Simulation summary

Task: estimate the hybrid DFT (HSE06) result for the (112) surface plane of lutetium tantalate [I4_1/a] (terminated by O over 2 O, from the bulk band edges).
Answer: surface electron affinity (EA) 2.67 eV

Q: What does DFT (PBEsol) give for CaPdBi2O6 [R3]?
A: The calculated direct band gap is 1.244 eV.

Q: What does vdW-DF2 give for L12 Pd3Sn [Pm-3m] ((001) biaxial strain, ε = +3.6%)?
A: The atomic volume is 18.8 A^3/atom.
When unstrained Pd3Sn (Pm-3m) is measured, the volume is 15.61 Å³/atom (diffraction).

Q: What does DFT (r2SCAN) give for Ba2NbSbO6 [Pmmn]?
A: The electric field gradient Vzz at Ba is 9.16 ×10²¹ V/m², the (Vxx − Vyy)/Vzz at the Ba site is 0.90, the unsigned quadrupole coupling constant (QCC) of Ba is 52.3 MHz, the frequency of the uppermost Ba NQR line is 29.4 MHz, the electric field gradient Vzz at Nb is -6.15 ×10²¹ V/m² and the (Vxx − Vyy)/Vzz at the Nb site is 0.82.

Q: What does DFT (r2SCAN) give for Zr2Nb2Pd [I4/mmm]?
A: The interband ε2 at 3 eV is 15 and the interband ε2 at 5 eV is 14.

Q: What does r2SCAN+rVV10 with HSE06 band edges give for the orthorhombic Mo2C(101)/rhombohedral BaNiF6(11-20) interface (remark: this method failed a lab check: a barrier's change between two metals on one substrate)?
A: The n-type Schottky barrier is 0.50 eV and the p-type Schottky barrier is 3.49 eV.

Q: What does hybrid DFT (HSE06) give for Cs2Rb2K4PdPt3Te8 [P1]?
A: The average bond length from Pd to its 4 closest atoms is 2.657 Å.

Task: estimate the r2SCAN+U result for TiVO4 [P2/m].
Answer: bulk modulus B 173 GPa

Q: What does r2SCAN+rVV10 give for ULMOF-2 (dilithium biphenyldicarboxylate)?
A: The bulk modulus B is 33 GPa.

Q: What does DFT (r2SCAN) give for La6RuRh2Ir [R3]?
A: The shear modulus G is 17.6 GPa, the elastic modulus is 47.5 GPa, the Poisson's ratio σ is 0.35, the density ρ is 7.54 g/cm3, the K is 53.3 GPa and the universal elastic anisotropy (AU) is 0.14.

Task: estimate the DFT (PBEsol) result for the (11-20) surface plane of V4C3 [R-3m] (d_slab = 7.2 Å).
Answer: work function 3.96 eV

Task: estimate the hybrid DFT (HSE06) result for Ni2CrTi3(PO4)6 [R3].
Answer: calculated bandgap 1.45 eV

Q: What does DFT (r2SCAN) give for Ca5RhAu4 [P4/mmm]?
A: The avg. Bader charge (Ca) is 1.36 e, the avg. Bader charge (Rh) is -1.46 e and the avg. Bader charge (Au) is -1.34 e.

Q: What does PBEsol+DMFT give for manganese(II) nitride [I4/mmm]?
A: The long-time d-shell moment in the paramagnet (maximum over sites) is 3.714 μ_B and the maximum short-time (τ = 0) d-shell moment is 3.886 μ_B.

Q: What does hybrid DFT (HSE06) give for ZnIn2GeN4 [I-42m]?
A: The calculated minimum direct energy gap is 1.54 eV.

Q: What does DFT (r2SCAN) give for CrB-type HfAl [Cmcm]?
A: The calculated bandgap is 0.00 eV.